First-principles data

OSc₃ in P6₃22
functional: SCAN
remark: doubtful: it includes the strain energy of another functional's geometry
heat of formation: -1.60 eV/atom

Sr3Ag3Au8 in Immm
functional: r²SCAN
heat of formation: -0.52 eV/atom

α-Ge₂Mo
functional: r²SCAN
heat of formation: -0.14 eV/atom

Ti₅W in P6/mmm
functional: MS0
heat of formation: 0.07 eV/atom

Ba2RhAu in R3m
functional: HSE06
remark: doubtful: it includes the strain energy of another functional's geometry
heat of formation: -0.43 eV/atom

CdO₄Sc₂ in Fd3̄m
functional: r2SCAN+rVV10
heat of formation: -3.16 eV/atom

RuScZn₄ in F4̄3m
functional: r²SCAN
heat of formation: -0.36 eV/atom

Ag₇Pd in Fm3̄m
functional: r²SCAN
heat of formation: -0.04 eV/atom

Ba₂O₈P₂Sr in R3̄m
functional: r²SCAN
heat of formation: -3.15 eV/atom

GaMgY₂ in P4/mmm
functional: r²SCAN
heat of formation: -0.40 eV/atom

Ti10NiSnSb4 in I422
functional: r²SCAN
heat of formation: -0.53 eV/atom

Cs₂MgSe₈Sn₃ in P2₁2₁2₁
functional: r2SCANh
heat of formation: -0.92 eV/atom

GeW₂ in P3̄m1
functional: PBEsol
heat of formation: 0.27 eV/atom

Zr2Ir3CuSi4 in P-4m2
functional: r²SCAN
heat of formation: -0.85 eV/atom

MnO₃V-II
functional: r2SCAN+U
heat of formation: -2.29 eV/atom

SrTiGeO5 in P21/c
functional: r²SCAN
heat of formation: -2.86 eV/atom

CsRb3Pt2Bi2Sb2 in Cm, 2 + 2 superlattice
functional: r²SCAN
heat of formation: -0.54 eV/atom

O₁₃Se₄Ta₂ in Pc
functional: r2SCAN+rVV10
heat of formation: -1.65 eV/atom

Na₃O₄V in P4̄3m
functional: PBEsol
heat of formation: -2.16 eV/atom
experiment: Na3O4V (phase not stated): formation enthalpy -420 kcal/mol (298 K)

BiNbO₄ in I4₁/a
functional: PBEsol
remark: doubtful: two programs disagree under PBEsol
heat of formation: -2.21 eV/atom

BaIn₆La in Pmm2
functional: r²SCAN
heat of formation: -0.49 eV/atom

Ba₃H₁₄SrZn₃ in P31m
functional: SevenNet-l3i5 (machine-learned potential)
heat of formation: -0.23 eV/atom

orthorhombic N₅Ta₃
functional: SCAN
heat of formation: -1.21 eV/atom
experiment: formation enthalpy -849.8 kJ/mol (powder, high-temperature oxide melt drop solution calorimetry)

Fe₂Ge₂Zr in I4/mmm
functional: LDA
remark: doubtful: it includes the strain energy of another functional's geometry
heat of formation: -0.39 eV/atom

Co₂FeGa₄Mn in C2/m
functional: r²SCAN
heat of formation: -0.12 eV/atom

CuRhZn₂ in I4/mmm
functional: r²SCAN
heat of formation: -0.32 eV/atom

MgPt₂Sc₂ in Immm
functional: r²SCAN
heat of formation: -1.06 eV/atom

B₂NbNi in Pnma
functional: r²SCAN
heat of formation: -0.66 eV/atom

CuInIrZr in F4̄3m
functional: HSE06
heat of formation: -0.54 eV/atom

GaRuZn₂ in P6₃/mmc
functional: r2SCAN+SOC
heat of formation: -0.12 eV/atom

AgCuInY in F4̄3m
functional: r²SCAN
heat of formation: -0.37 eV/atom

Cu₃Ni₃Sc₂ in R32
functional: r²SCAN
heat of formation: -0.27 eV/atom